Calculated properties

r2SCAN run on Sr4SnN4 (space group P-1) finished: hole mass (at 26° from [1−10]) = 1.5 m_e, hole mass (at 21° from [11−1]) = 1.9 m_e, hole mass (at 11° from [1−11]) = 2.3 m_e
r2SCAN+rVV10 run on niobium(110) (Im-3m) on titanium disilicide (010) (Fddd), lattice match 4 finished: work of separation = 4.10 J/m², shortest distance across = 2.51 Å, contact potential = 0.191 eV
r2SCAN+D3(BJ) run on Ba3CaO4 (space group Cmmm, orthorhombic) finished: lowest optical phonon at the zone centre (negative if imaginary) = -84.57 cm⁻¹, mean electronic relative permittivity = 3.874, long-wavelength refractive index (mean over directions) = 1.968
r2SCAN run on AcVOSe2 (space group C2/m, monoclinic) finished: nearest neighbours (V–O) = 1.97 Å, nearest neighbours (Ac–O) = 2.50 Å, nearest neighbours (V–Se) = 2.59 Å
r2SCAN+rVV10 run on FeAs2O (space group Pmc21) finished: formation energy = -0.44 eV per atom
r2SCAN+U shifted to the HSE06 gap run on Na2NiPdF8 (space group Cmmm, orthorhombic) finished: refractive index at long wavelengths = 1.63, electronic permittivity = 2.65, refractive index at 589 nm = 1.68, birefringence at long wavelengths = 0.103, birefringence at 589 nm = 0.117, onset of direct absorption at 1 per μm = 2.56 eV
MS-PBEl run on La2BiSbO4Te2 (space group Amm2) finished: theoretical smallest direct gap = 1.112 eV
r2SCAN run on CsKScInO4 (space group P-1, triclinic) (remark: doubtful) finished: hole mass (harmonic mean over directions) = 1.192 m_e
Boltzmann equation in PET-MAD, on a structure that the potential relaxed and DFT didn't run on TlCuIn6Se10 (space group P1, triclinic), temperature: 300 finished: mean lattice thermal conductivity at 300 K by the Boltzmann equation in a learned potential = 0.73 W/(m K), lattice thermal conductivity in its best direction at 300 K by the Boltzmann equation in a learned potential = 0.87 W/(m K), lattice thermal conductivity in its worst direction at 300 K by the Boltzmann equation in a learned potential = 0.61 W/(m K), ratio of the best direction's lattice thermal conductivity to the worst's at 300 K by the Boltzmann equation in a learned potential = 1.43, mean lattice thermal conductivity with one isotope of each element at 300 K by the Boltzmann equation in a learned potential = 0.74 W/(m K), mean width of the phonons, as a share of their frequency, at 300 K by the Boltzmann equation in a learned potential = 2.79 %
r2SCAN run on Li2CdSn (space group F-43m) finished: plasma frequency = 0.85 eV, rms Fermi velocity = 3.82 ×10⁵ m/s, resistivity times mean free path = 290 ×10⁻¹⁶ Ω m²
revPBE+D3 run on AlB2-type scandium diboride finished: isotropic shear modulus = 216 GPa, isotropic Young's modulus = 479 GPa, isotropic Poisson's ratio = 0.109, elastic constant C11 = 535 GPa, elastic constant C12 = 44.5 GPa, elastic constant C13 = 72.4 GPa [expt.: Young's modulus 480 GPa (experiment quoted from Levchenko et al.)]
r2SCAN run on Cu3GaSe4 (space group I-42m) finished: band centre from the Fermi level (filled shells, Se 4p) = -3.30 eV
r2SCAN run on Ti2Nb3Si4 (space group P21/c, monoclinic) finished: mean interband ε2 from 800 to 2500 nm = 40
DD-RSH-CAM with spin-orbit coupling run on orthorhombic strontium plumbate (space group Pnma, orthorhombic), structure relaxed at the r²SCAN level finished: theoretical band gap = 1.77 eV [expt.: band gap 1.76 eV (optical)]
r2SCAN+U run on La16CuNi7O32 (space group P-1, triclinic), (100)-oriented surface, on: anion finished: adsorption energy of H on an anion = -1.30 eV
r2SCAN run on Ti6Sn2As (space group P-62m, hexagonal) finished: mean Bader basin volume (Ti) = 13.1 Å³, mean Bader basin volume (Sn) = 29.4 Å³, mean Bader basin volume (As) = 23.8 Å³
r2SCAN+rVV10 with HSE06 band edges run on MgCdTe2 (space group P3m1), N on Te's site, site 1b at 1/3 2/3 0.12, in the growth that favours it most finished: formation energy with Fermi level at valence band top (charge +1) = 3.25 eV, formation energy with Fermi level at valence band top (charge 0) = 2.83 eV, formation energy with Fermi level at valence band top (charge -1) = 2.98 eV
r2SCAN+rVV10 run on Ta2MoS6 (space group Cm, monoclinic) finished: plasma frequency = 1.72 eV, rms Fermi velocity = 2.26 ×10⁵ m/s, resistivity times mean free path = 39.8 ×10⁻¹⁶ Ω m², lowest plasma frequency = 0.29 eV, highest plasma frequency = 2.50 eV, resistivity times mean free path along best axis = 18.8 ×10⁻¹⁶ Ω m²
r2SCAN+rVV10 run on WMoS4 (space group Cmm2, orthorhombic), (010)-oriented surface, 2 S termination above WMo finished: outer atoms move out from slab middle (S) = 0.00 Å
r2SCAN+rVV10 run on lead(001)/lanthanum indate (100) (orthorhombic perovskite type) (remark: this method failed a lab check: a work of adhesion's change between two substrates) finished: work of separation = 0.65 J/m², work of adhesion (at most twice the metal's surface energy) = 0.65 J/m², contact angle = 67 degrees
PBEsol run on rocksalt silver fluoride (space group Fm-3m, cubic), (001)-oriented surface, slab thickness = 7.3 Å finished: surface energy = 0.30 J/m²
r2SCAN run on Ba2EuWO6 (space group R-3, rhombohedral) finished: sizes of spin moments (with spin-orbit coupling, Eu) = 6.40 μB, net spin moment (with spin-orbit coupling) = 6.96 μB per formula unit
r2SCAN run on Na2NpF8 (space group I4/mmm, tetragonal) finished: electron mass (in the ab plane) = 50 m_e, electron mass (along c) = 22 m_e
rSCAN run on Cu3Au-type HfPt3 finished: volume = 16.1 Å³ per atom [expt.: HfPt3 (P63/mmc): volume 15.83 Å³/atom (diffraction)]
r2SCAN+rVV10 run on Cd2Zn2Te3Se (space group C2, monoclinic), (11-1)-oriented surface finished: surface semilocal electron affinity = 4.19 eV, surface semilocal ionisation energy = 5.51 eV
PBEsol run on GaIn4As3P2 (space group R3m) finished: lowest optical phonon at the zone centre (negative if imaginary) = 33.15 cm⁻¹
r2SCAN+rVV10 with HSE06 band edges run on cadmium telluride (110) (F-43m)/zinc germanium phosphide (110) (I-42d) interface finished: valence offset (film less substrate) = -0.374 eV, conduction offset (film less substrate) = -0.950 eV
r2SCAN+U run on La2ScTiO6 (space group P21/c, monoclinic) finished: hole mass (along b) = 3.9 m_e, hole mass (at 10° from c) = 10 m_e, hole mass (at 10° from the normal to the bc plane) = 36 m_e
r2SCAN run on Sc10RuZn3 (space group P63/mmc) finished: log moment slope with log volume = 3.19, hydrostatic bulk modulus = 70.4 GPa
r2SCAN+rVV10 run on amorphous As49Ge19S32 (remark: a learned potential made the glass) finished: harmonic heat capacity (100 K) = 0.242 J/(g K), harmonic heat capacity (150 K) = 0.308 J/(g K), harmonic heat capacity (200 K) = 0.344 J/(g K), harmonic heat capacity (250 K) = 0.365 J/(g K), harmonic heat capacity (300 K) = 0.377 J/(g K), harmonic heat capacity (400 K) = 0.391 J/(g K)
MACE-MPA-0 (machine-learned potential) run on Hf7Ru (space group I4/mmm, tetragonal) (remark: doubtful: it relaxed to a cell whose proportions differ from the given one's by over 8%; without LO-TO splitting) finished: highest zone-center phonon frequency = 133 cm⁻¹
r2SCAN run on Na4Pm3YS8 (space group R-3m, rhombohedral) finished: mean electron effective mass = 0.64 electron masses